Ba2HfO2S2 (I4/mmm); r2SCAN; linear pressure coefficient of E_g: -21.7 meV/GPa; computed derivative of the band gap with respect to ln V: 1.64 eV; computed change in the smallest direct energy gap per unit volumetric strain: 1.65 eV; K: 75.5 GPa
C₁₈H₄₈Si₄Sn (R3); r²SCAN+rVV10; linear pressure coefficient of E_g: 152 meV/GPa; computed derivative of the band gap with respect to ln V: -1.44 eV; computed change in the smallest direct energy gap per unit volumetric strain: -1.67 eV; K: 9.5 GPa
Sc₃WO₇ (C222₁); r²SCAN+U; linear pressure coefficient of E_g: 8.5 meV/GPa; computed derivative of the band gap with respect to ln V: -1.41 eV; computed change in the smallest direct energy gap per unit volumetric strain: -1.67 eV; d ln μ/d ln V of the magnetic moment μ: 0.18; K: 167 GPa
Sr₂TiSnO₆ (Fm3̄m); r2SCAN; linear pressure coefficient of E_g: 26.1 meV/GPa; computed derivative of the band gap with respect to ln V: -4.63 eV; computed change in the smallest direct energy gap per unit volumetric strain: -4.58 eV; K: 177 GPa
Li4TaN3 (Ibca); r2SCAN; linear pressure coefficient of E_g: 4.7 meV/GPa; computed derivative of the band gap with respect to ln V: -0.42 eV; computed change in the smallest direct energy gap per unit volumetric strain: -0.28 eV; K: 89.4 GPa
BiSnTaO₆ (P3̄1c); r2SCAN; linear pressure coefficient of E_g: -23.9 meV/GPa; computed derivative of the band gap with respect to ln V: 3.29 eV; computed change in the smallest direct energy gap per unit volumetric strain: 3.29 eV; K: 138 GPa
YCuOTe (P4/nmm); r2SCAN; linear pressure coefficient of E_g: 19.0 meV/GPa; computed derivative of the band gap with respect to ln V: -1.52 eV; K: 80.3 GPa
Sr₃BiP (Pnma); r²SCAN+rVV10; linear pressure coefficient of E_g: 67.2 meV/GPa; computed derivative of the band gap with respect to ln V: -2.32 eV; computed change in the smallest direct energy gap per unit volumetric strain: -2.32 eV; K: 34.5 GPa
C₁₀H₁₆Cl₂N₄ (C2/c); r²SCAN+rVV10; linear pressure coefficient of E_g: -67.9 meV/GPa; computed derivative of the band gap with respect to ln V: 0.92 eV; computed change in the smallest direct energy gap per unit volumetric strain: 0.74 eV; K: 13.6 GPa
La2O2Se (I4/mmm); r2SCAN; linear pressure coefficient of E_g: 18.8 meV/GPa; computed derivative of the band gap with respect to ln V: -1.39 eV; computed change in the smallest direct energy gap per unit volumetric strain: -0.91 eV; K: 74.2 GPa
ZnBeS₂ (R3m); r2SCAN; linear pressure coefficient of E_g: -36.2 meV/GPa; computed derivative of the band gap with respect to ln V: 3.10 eV; computed change in the smallest direct energy gap per unit volumetric strain: -4.73 eV; K: 85.9 GPa
Cs2V3O8 (P4bm); r²SCAN+U; linear pressure coefficient of E_g: -28.7 meV/GPa; computed derivative of the band gap with respect to ln V: 1.03 eV; computed change in the smallest direct energy gap per unit volumetric strain: 1.04 eV; d ln μ/d ln V of the magnetic moment μ: 0.09; K: 35.9 GPa
Mg3ZrTi2N6 (C2/m); r2SCAN; linear pressure coefficient of E_g: -4.8 meV/GPa; computed derivative of the band gap with respect to ln V: 1.00 eV; computed change in the smallest direct energy gap per unit volumetric strain: 0.79 eV; K: 205 GPa
beta′-As₂Te₃; r²SCAN+rVV10; linear pressure coefficient of E_g: -229 meV/GPa; computed derivative of the band gap with respect to ln V: 4.59 eV; computed change in the smallest direct energy gap per unit volumetric strain: 5.08 eV; K: 20.1 GPa; vs lab value: As2Te3 (C2/m): bulk modulus = 24 GPa (powder, high-pressure X-ray diffraction)
Ba₃Fe₂RhO₉ (P6₃mc); r²SCAN+U; linear pressure coefficient of E_g: -14.0 meV/GPa; computed derivative of the band gap with respect to ln V: 1.73 eV; computed change in the smallest direct energy gap per unit volumetric strain: 1.73 eV; d ln μ/d ln V of the magnetic moment μ: 0.25; K: 123 GPa
Ba₂TeF₂ (I4/mmm); r²SCAN+rVV10; linear pressure coefficient of E_g: 20.3 meV/GPa; computed derivative of the band gap with respect to ln V: -0.90 eV; computed change in the smallest direct energy gap per unit volumetric strain: -0.79 eV; K: 44.6 GPa
α-Li₃BO₃; r2SCAN; linear pressure coefficient of E_g: 92.8 meV/GPa; computed derivative of the band gap with respect to ln V: -7.17 eV; computed change in the smallest direct energy gap per unit volumetric strain: -7.19 eV; K: 77.2 GPa
YSbF₈ (P2₁/m); r2SCAN; linear pressure coefficient of E_g: 13.5 meV/GPa; computed derivative of the band gap with respect to ln V: -0.60 eV; computed change in the smallest direct energy gap per unit volumetric strain: -0.60 eV; K: 44.2 GPa
TlClO3 (R3m); r2SCAN; linear pressure coefficient of E_g: 68.5 meV/GPa; computed derivative of the band gap with respect to ln V: -1.50 eV; computed change in the smallest direct energy gap per unit volumetric strain: 0.34 eV; K: 22.0 GPa
CaNi₂(P₂O₇)₂ (P1); r²SCAN+U; linear pressure coefficient of E_g: 26.3 meV/GPa; computed derivative of the band gap with respect to ln V: -1.70 eV; computed change in the smallest direct energy gap per unit volumetric strain: -1.71 eV; d ln μ/d ln V of the magnetic moment μ: 0.01; K: 64.7 GPa
double perovskite Ba₂CaIrO₆; r2SCAN; linear pressure coefficient of E_g: -9.8 meV/GPa; computed derivative of the band gap with respect to ln V: 1.20 eV; computed change in the smallest direct energy gap per unit volumetric strain: 1.10 eV; d ln μ/d ln V of the magnetic moment μ: 0.15; K: 122 GPa
BaSbAsO₆ (P312); r2SCAN; linear pressure coefficient of E_g: 55.7 meV/GPa; computed derivative of the band gap with respect to ln V: -5.58 eV; computed change in the smallest direct energy gap per unit volumetric strain: -5.92 eV; K: 100 GPa
Ruddlesden-Popper Sr₃Fe₂O₆; r²SCAN+U; linear pressure coefficient of E_g: -6.6 meV/GPa; computed derivative of the band gap with respect to ln V: 0.80 eV; computed change in the smallest direct energy gap per unit volumetric strain: -1.94 eV; d ln μ/d ln V of the magnetic moment μ: 0.14; K: 121 GPa
α-KB₃H₈; r2SCAN; linear pressure coefficient of E_g: -160 meV/GPa; computed derivative of the band gap with respect to ln V: 1.73 eV; computed change in the smallest direct energy gap per unit volumetric strain: 3.39 eV; K: 10.8 GPa
Ca₂CoTaO₆ (P2₁/m); r²SCAN+U; linear pressure coefficient of E_g: 0.5 meV/GPa; computed derivative of the band gap with respect to ln V: -0.08 eV; computed change in the smallest direct energy gap per unit volumetric strain: -0.07 eV; d ln μ/d ln V of the magnetic moment μ: 0.01; K: 171 GPa
Sn2P2S6 (P21/c); r2SCAN; linear pressure coefficient of E_g: -237 meV/GPa; computed derivative of the band gap with respect to ln V: 4.32 eV; computed change in the smallest direct energy gap per unit volumetric strain: 3.84 eV; K: 18.2 GPa
Mn2InGaO6 (R3); r²SCAN+U; linear pressure coefficient of E_g: -10.8 meV/GPa; computed derivative of the band gap with respect to ln V: 2.04 eV; computed change in the smallest direct energy gap per unit volumetric strain: 2.06 eV; d ln μ/d ln V of the magnetic moment μ: 0.20; K: 188 GPa
Rb2Zn(SeO4)2·6H2O (P21/c); r2SCAN; linear pressure coefficient of E_g: -16.4 meV/GPa; computed derivative of the band gap with respect to ln V: 0.43 eV; computed change in the smallest direct energy gap per unit volumetric strain: -0.76 eV; K: 26.0 GPa
Bi2MgTe4 (R-3m); r²SCAN+rVV10; linear pressure coefficient of E_g: -207 meV/GPa; computed derivative of the band gap with respect to ln V: 6.26 eV; computed change in the smallest direct energy gap per unit volumetric strain: 2.84 eV; K: 30.2 GPa
W₂MoTe₂Se₄ (P3m1); r²SCAN+rVV10; linear pressure coefficient of E_g: 64.4 meV/GPa; computed derivative of the band gap with respect to ln V: -2.18 eV; computed change in the smallest direct energy gap per unit volumetric strain: -2.18 eV; K: 33.8 GPa
Li3Gd(BO3)2 (P21/c); r2SCAN; linear pressure coefficient of E_g: 46.8 meV/GPa; computed derivative of the band gap with respect to ln V: -3.96 eV; computed change in the smallest direct energy gap per unit volumetric strain: -3.96 eV; d ln μ/d ln V of the magnetic moment μ: 0.01; K: 84.6 GPa
ordered AgGaTe₀.₅S₁.₅ (C2); r2SCAN; linear pressure coefficient of E_g: 56.4 meV/GPa; computed derivative of the band gap with respect to ln V: -3.32 eV; computed change in the smallest direct energy gap per unit volumetric strain: -3.32 eV; K: 58.9 GPa